Simulation summary

P-type carriers in Cu$_{2}$InGaS$_{4}$ (space group I$\bar{4}$, tetragonal) was studied in r2SCAN + spin-orbit coupling (remark: The undoped crystal's own electrons and holes change the coefficient by 10 μV/K or more up to 10¹⁹ per cm³ at 900 K, and the second set's often at heavier doping and lower temperature too. Those values hang on the gap, and on giving electrons and holes the same relaxation time. r2SCAN usually makes a gap too narrow. HSE06 gives these bands a gap of 1.67 eV), where its thermoelectric power (TEP) at 600 K with doping of 1e+18 per cubic centimetre equals 715 μV/K, its thermoelectric power (TEP) at 600 K with doping of 1e+19 per cubic centimetre equals 521 μV/K, its thermoelectric power (TEP) at 600 K with doping of 1e+20 per cubic centimetre equals 326 μV/K and its thermoelectric power (TEP) at 600 K with doping of 1e+21 per cubic centimetre equals 149 μV/K.

ScNiZn$_{2}$ (space group Cmcm, orthorhombic) was studied in r²SCAN, where its position of the reflectivity dip equals 620 nm and its reflectivity at the dip wavelength equals 53 %.

Within r²SCAN, VNi (space group P4/mmm, tetragonal) is found to have a single-crystal elastic constant C11 of 415 GPa, a single-crystal elastic constant C12 of 94.1 GPa, a single-crystal elastic constant C13 of 159 GPa, a single-crystal elastic constant C33 of 374 GPa, a single-crystal elastic constant C44 of 143 GPa and a single-crystal elastic constant C66 of 23.6 GPa.

Si3O5NH (space group Cm) was studied in r2SCAN+rVV10, where its magnetization M equals 0.0 μB/atom.

Mg3W7N12 (space group R-3) was studied in r²SCAN, where its rigidity modulus equals 212 GPa and its Young's modulus equals 507 GPa.

As measured, CN (Pbca) has a refractive index of 1.462 (film, at 670 nm, 100 K, two-laser interferometry). CN (space group Pnnm, orthorhombic) (-1% uniaxial strain along [010]) was studied in HSE06+BSE, where its n$_{BSE}$(589 nm) equals 2.273.

ErIrSi$_{3}$ (space group I4mm, tetragonal) was studied in r²SCAN, where its magnetization M equals 0.5 μB/atom.

Within r2SCAN+rVV10, Sr$_{8}$Bi$_{3}$AsI$_{4}$ (space group R$\bar{3}$m, rhombohedral) is found to have an EFG tensor eigenvalue V$_{zz}$ for Bi of 12.8 ×10²¹ V/m², a (V$_{xx}$ − V$_{yy}$)/V$_{zz}$ at the Bi site of 0.61, a magnitude of C$_{Q}$(Bi) of 131 MHz, a highest nuclear quadrupole resonance frequency of bismuth of 21.1 MHz, an EFG tensor eigenvalue V$_{zz}$ for As of 4.13 ×10²¹ V/m² and a (V$_{xx}$ − V$_{yy}$)/V$_{zz}$ at the As site of 0.00.

ThRh2B2C (space group I4/mmm) was studied in r²SCAN, where its ε$_{1}$ at 633 nm equals 7.1 and its ε$_{2}$ at 633 nm equals 22.

Within HSE06, Ag2AlSn (space group P4/mmm) is found to have an electronic density of states near the Fermi level (within about 0.2 eV) of 0.272 states/eV per atom.

orthorhombic vanadium pentoxide (space group Pmmn, orthorhombic) (at 600 K) was studied in r2SCAN+rVV10, where its third- to second-order force ratio F$_{3}$/F$_{2}$ in percent at classical thermal displacements equals 21, its four-phonon scattering as a percentage of all scattering of heat-carrying phonons equals 21 and its coherence contribution to lattice thermal conductivity in percent equals 17.

La$_{4}$O$_{4}$Se$_{2}$S (space group Amm2, orthorhombic) was studied in r²SCAN, where its rigidity modulus equals 36 GPa and its Young's modulus equals 95 GPa.